* B2 InPd: revPBE+D3 a-axis length 3.242 Å; vs experiment: a = 3.249 Å (B2)
* Cu$_3$CoTi$_4$ (I4mm, no. 107): r2SCAN meta-GGA a-axis length 4.311 Å, cell parameter along the c axis 11.92 Å, density ρ 6.615 g/cm3, avg. NN distance r$_{NN}$ 2.523 Å, minimum first-shell distance around Co 2.498 Å, maximum distance from Co to its first-shell neighbors 3.054 Å
* FeTe$_2$O$_5$Br (P2$_1$/c, no. 14): r²SCAN+D3 a-axis length 13.400 Å, length of lattice vector b 6.596 Å, cell parameter along the c axis 14.295 Å, β angle 108.22 degrees
* CaMg2AsSb (P3m1): r2SCAN meta-GGA a-axis length 4.505 Å, cell parameter along the c axis 7.358 Å, density ρ 3.664 g/cm3, avg. NN distance r$_{NN}$ 2.808 Å
* Au$_7$Pd (Fm-3m, no. 225): r2SCAN meta-GGA a-axis length 8.186 Å
* AuLa (Pnma, no. 62): HSE06 hybrid DFT a-axis length 7.694 Å, length of lattice vector b 4.941 Å, cell parameter along the c axis 5.856 Å; vs experiment: a = 7.605 Å (single crystal, 295 K, single-crystal X-ray diffraction, on the paper's own axes)
* InTi$_3$O (Cmcm, no. 63): r2SCAN meta-GGA a-axis length 3.061 Å, length of lattice vector b 11.08 Å, cell parameter along the c axis 8.773 Å
* HfNb5Pd2 (Immm): r2SCAN meta-GGA a-axis length 3.534 Å, length of lattice vector b 4.412 Å, cell parameter along the c axis 18.00 Å, density ρ 10.12 g/cm3, avg. NN distance r$_{NN}$ 2.772 Å, minimum first-shell distance around Pd 2.738 Å
* VCa$_2$O$_3$ (Immm, no. 71), uniaxial [010] strain of -0.8%: HSE06 hybrid DFT a-axis length 3.271 Å, length of lattice vector b 4.598 Å, cell parameter along the c axis 9.782 Å, density ρ 4.042 g/cm3, avg. NN distance r$_{NN}$ 2.261 Å, minimum first-shell distance around O 2.222 Å
* IrRuMnGe (F-43m, no. 216): r2SCAN meta-GGA a-axis length 6.019 Å, density ρ 12.82 g/cm3, avg. NN distance r$_{NN}$ 2.606 Å, smallest interatomic separation 2.606 Å
* SnZrHf$_4$N$_8$ (Amm2, no. 38), uniaxial [010] strain of +1.2%: r2SCAN meta-GGA a-axis length 10.49 Å, length of lattice vector b 3.138 Å, cell parameter along the c axis 10.30 Å, density ρ 10.15 g/cm3, avg. NN distance r$_{NN}$ 2.154 Å, minimum first-shell distance around Sn 2.149 Å
* Cd3HgTe4 (R3m), +2.25% uniaxial strain along [1-100]: HSE06 hybrid DFT a-axis length 4.710 Å, cell parameter along the c axis 45.22 Å, density ρ 6.109 g/cm3, avg. NN distance r$_{NN}$ 2.846 Å, minimum first-shell distance around Te 2.845 Å, maximum distance from Te to its first-shell neighbors 2.860 Å
* Mo2RhPt (P4/mmm): r2SCAN meta-GGA a-axis length 3.840 Å, cell parameter along the c axis 4.031 Å, density ρ 13.69 g/cm3, avg. NN distance r$_{NN}$ 2.715 Å
* cubic Mn$_7$CaO$_{12}$: DFT (PBEsol) (remark: not the ground state) a-axis length 7.316 Å, density ρ 5.229 g/cm3, avg. NN distance r$_{NN}$ 1.958 Å
* Si$_3$GeC$_6$ (Cm, no. 8): r2SCAN meta-GGA a-axis length 10.15 Å, length of lattice vector b 3.014 Å, cell parameter along the c axis 7.406 Å, density ρ 3.850 g/cm3, avg. NN distance r$_{NN}$ 1.723 Å, conventional unit-cell parameter β 119.3 degrees
* 21R-SiC (R3m), Pd substituting for Si (site 7 of 7), 4.76% Pd: r2SCAN meta-GGA a-axis length 3.091 Å, cell parameter along the c axis 53.17 Å, avg. dopant–NN distance (4 neighbors) 2.065 Å, atomic volume change ΔΩ/Ω$_0$ 1.363 %